With HSE06, we obtain for Bi5TiNbWO15 (space group C2) a calculated minimum direct band gap of 3.20 eV, a calculated SOC-corrected band gap of 3.01 eV and a calculated minimum vertical band gap in the presence of SOC of 3.06 eV. Calculations on Ba4Zr3PbO12 (space group Im-3m) with r2SCAN (remark: doubtful: two programs disagree under PBEsol) yield a lowest q = 0 optical phonon frequency ν_opt (minus sign if imaginary) of 51.64 1/cm. With r2SCAN, we obtain for Si dissolved in Ru at 400 K a grain boundary segregation free energy of -0.695 eV, an E_seg,min of -1.092 eV and a volume change per solute atom of -1.008 Å³. Calculations on CdMg3Zn2Te6 (space group Cm) with PBEsol yield an effective mass of electrons of 0.13 m0. Calculations on H_{i} in SrCuScSe3 (space group P21/m) with r2SCAN with HSE06 band edges yield a zero-phonon line energy E_ZPL for capture of a hole by the defect with charge -1 of 0.77 eV, a lattice reorganization energy λ (h⁺ capture, initial q = -1) of 0.41 eV, an average phonon energy for hole capture in charge state -1 of 62 meV, a lower bound on the Huang–Rhys factor S for hole capture in charge state -1 of 6.6 and a classical barrier ΔEb for non-radiative hole capture in the -1 charge state of 0.08 eV. With PBEsol+D3, we obtain for Zn3CdSTe3 (space group Cm) a direction-averaged hole mass mh (harmonic mean) of 0.239 m0 and a ΔH_mix relative to Zn4STe3 (I-42m) and Cd4STe3 (I-42m) of 2.384 meV atom⁻¹. Calculations on YCu3Ga2 (space group Cmmm) with r2SCAN (remark: metallic, and in good metals electrons carry most of the heat) yield an electronic thermal conductivity from the Wiedemann–Franz law at 300 K of 61 W/m·K, a Pugh's ratio B/G of 1.79, a longitudinal sound velocity vL of 5.19 km s⁻¹, a transverse acoustic velocity of 2.94 km s⁻¹, a vm of 3.27 km s⁻¹, a Debye temperature θD of 390 K and a κph,min of 0.99 W/m·K. Calculations on wulfenite (PbMoO4) with BEEF-vdW yield a single-crystal elastic constant C33 of 79.7 GPa, a single-crystal elastic constant C44 of 22.8 GPa and a single-crystal elastic constant C66 of 30.9 GPa. In the lab, PbMoO4 (I41/a) shows a C33 of 95.2 GPa (single crystal, 293 K), a C44 of 26.7 GPa (single crystal) and a C66 of 33.7 GPa (experiment of Coquin 1971). With B3LYP, we obtain for chalcopyrite AgInS2 (r2SCAN-optimized structure) a calculated minimum direct band gap of 1.72 eV. Experimentally, it has a band gap of 1.9 eV (chalcopyrite). Calculations on Rb2CaSe2 (space group Ibam) with HSE06 yield a calculated minimum direct band gap of 3.47 eV and a calculated SOC-corrected band gap of 3.07 eV. With r2SCAN+rVV10, we obtain for RbNaIrCl6 (space group P312) an average Bader volume of Rb of 28.5 Å³, an average Bader volume of Na of 9.1 Å³, an average Bader volume of Ir of 14.0 Å³ and an average Bader volume of Cl of 32.7 Å³. With r2SCAN, we obtain for MgAuIn (space group P-62m) a magnitude of the In quadrupole coupling constant of 185 MHz and a highest In NQR frequency of 30.7 MHz. With r2SCAN + SOC, we obtain for mobile electrons in orthorhombic antiperovskite Ba3GeO (remark: The undoped crystal's own electrons and holes change the coefficient by 10 μV/K or more up to 10¹⁸ per cm³ at 600 K and up to 10¹⁹ at 900 K, and the second set's often at heavier doping and lower temperature too. Those values hang on the gap, and on giving electrons and holes the same relaxation time. r2SCAN usually makes a gap too narrow. HSE06 gives these bands a gap of 0.57 eV) a S at carrier concentration 1e+18 cm⁻³ and T = 900 K of -25 uV/K, a S at carrier concentration 1e+19 cm⁻³ and T = 900 K of -168 uV/K, a S at carrier concentration 1e+20 cm⁻³ and T = 900 K of -230 uV/K and a S at carrier concentration 1e+21 cm⁻³ and T = 900 K of -103 uV/K. With r2SCAN, we obtain for RbAu5 (space group P6/mmm) a shear modulus of 28 GPa and a Young's modulus of 76 GPa. With r2SCAN+D3(BJ), we obtain for LiS8 (space group P-1) a lowest q = 0 optical phonon frequency ν_opt (minus sign if imaginary) of -53.47 1/cm. Calculations on SrAuScS3 (space group P21/m) with r2SCAN yield a vibrational free energy F_vib at T = 50 K of 33 meV atom⁻¹, a vibrational free energy F_vib at T = 100 K of 29 meV atom⁻¹, a vibrational free energy F_vib at T = 200 K of 11 meV atom⁻¹, a vibrational free energy F_vib at T = 298 K of -18 meV atom⁻¹, a vibrational free energy F_vib at T = 600 K of -150 meV atom⁻¹ and a vibrational free energy F_vib at T = 1000 K of -383 meV atom⁻¹. With r2SCAN, we obtain for SrSc2(SeO3)4 (space group P-1) a high-frequency relative permittivity of 3.37, an optical index n of 1.84, a refractive index anisotropy (Δn) of 0.137, a reflectance R (hν < Eg) of 0.087, an electronic polarisability of 30.4 Å³ per formula unit and a maximum polar-mode LO frequency ωLO of 882 1/cm. Calculations on BaSnSe2F (space group P4/nmm) with r2SCAN+rVV10 yield a Ba 5d projected DOS at the Fermi level (states/eV per Ba atom) of 0.045, a Sn 5s projected DOS at the Fermi level (states/eV per Sn atom) of 0.34, a Sn 5p projected DOS at the Fermi level (states/eV per Sn atom) of 0.15, a Se 4p projected DOS at the Fermi level (states/eV per Se atom) of 0.47 and a F 2p projected DOS at the Fermi level (states/eV per F atom) of 0.007. With HSE06 + SOC, we obtain for mobile electrons in Ba2Pd(PO4)2 (space group C2/m) a S at carrier concentration 1e+18 cm⁻³ and T = 600 K of -749 uV/K, a S at carrier concentration 1e+19 cm⁻³ and T = 600 K of -551 uV/K, a S at carrier concentration 1e+20 cm⁻³ and T = 600 K of -352 uV/K and a S at carrier concentration 1e+21 cm⁻³ and T = 600 K of -143 uV/K. Calculations on Ca2ZrWO6 (space group P21/c) with r2SCAN+U yield an average vibrational frequency of the calcium atoms of 204 1/cm, an average vibrational frequency of the zirconium atoms of 235 1/cm, an average vibrational frequency of the tungsten atoms of 178 1/cm and an average vibrational frequency of the oxygen atoms of 407 1/cm. With r2SCAN + SOC, we obtain for V5Co8 (space group R-3m) a magnetic polarization J (spin only) of 0.73 T. Calculations on CaCo3(CO3)4 (space group P1) with r2SCAN+U and HSE06 yield a maximum polar-mode LO frequency ωLO of 1607 1/cm. With r2SCAN+rVV10, we obtain for C5H6N2O4 (space group P-1) a cell volume per atom of 9.1 Å³ per atom. Measurements on it find a volume of 9.88 Å³/atom (293 K, diffraction). With r2SCAN, we obtain for Hf3MnCo8 (space group R3m) a maximum atomic magnetic moment μ_max of 3.78 μB, a μ0M of 0.98 T, an absolute DOS spin polarization at EF of 50 % and an energy advantage of parallel spin alignment over the best alternative arrangement of 25 meV per magnetic atom. With r2SCAN+rVV10 with HSE06 band edges, we obtain for Va_{S} in 3R-MoSeS (space group R3m) a transition level ε(−1/0) measured from the VBM of 0.87 eV, a transition level ε(−1/0) measured down from the CBM of 0.49 eV, a transition level ε(−2/−1) measured from the VBM of 1.31 eV and a transition level ε(−2/−1) measured down from the CBM of 0.06 eV. With PBEsol+DMFT, we obtain for Ru2CoPt4Cu (space group P4/mmm) ((001) plane strained biaxially by -1.5%, remaining dimensions unchanged) a highest long-lived on-site d-electron moment in the paramagnetic (PM) phase of 1.182 μB, a maximum short-time (τ = 0) d-shell moment of 1.768 μB and a quasiparticle mass enhancement factor m*/mb of 1.905. With r2SCAN with HSE06 band edges, we obtain for Si_{Ga} in CuMg2GaSe4 (space group I-42m) (at the allowed chemical potentials that minimize its formation energy) (remark: further charges may be stable) a defect formation energy at the valence band maximum (q = +1) of -0.50 eV, a defect formation energy at the valence band maximum (q = 0) of 1.58 eV and a defect formation energy at the valence band maximum (q = -1) of 3.64 eV. Calculations on the (001) surface of SrIrO4 (space group Pbcm) (ending in O over IrO and, on the other side, ending in SrO over O) with r2SCAN yield an average surface energy of 0.95 J/m2 and an azimuthally averaged mean surface stress (tensile > 0) of -0.1 N/m. Calculations on Pd3Sn (space group I4/mmm) (lattice parameters set to Ni3Sn values) with PBEsol yield a phonon-limited basal-plane resistivity at 300 K of 3.124 μΩ-cm, an e-ph resistivity at 300 K (I ∥ c) of 1.696 μΩ-cm, an electron-phonon coupling strength λ of 0.111 and an average distance an electron travels between collisions at 300 K of 39.50 nm. With r2SCAN, we obtain for NbMnNi (space group Imma) an electric field gradient (EFG) Vzz at niobium nuclei of 2.03 ×10²¹ V/m², an EFG asymmetry parameter η at the Nb site of 0.30, a magnitude of the Nb quadrupole coupling constant of 15.7 MHz, a highest Nb NQR frequency of 2.60 MHz, an electric field gradient (EFG) Vzz at manganese nuclei of -0.93 ×10²¹ V/m² and an EFG asymmetry parameter η at the Mn site of 0.65. Calculations on Na3Ca3AlP4 (space group P63mc) with r2SCAN yield a maximum TSM electromechanical coupling k² of 1.8 %, a highest transverse thin-film piezoelectric coefficient e31,f of 0.35 C/m2 and an energy harvesting figure of merit in the optimum orientation of 0.95 GPa. With r2SCAN, we obtain for LaCu11Al (space group C2/m) an Al 3p PDOS per atom integrated over occupied states of 2.9 and an occupied Al 3p band centre relative to EF of -3.59 eV.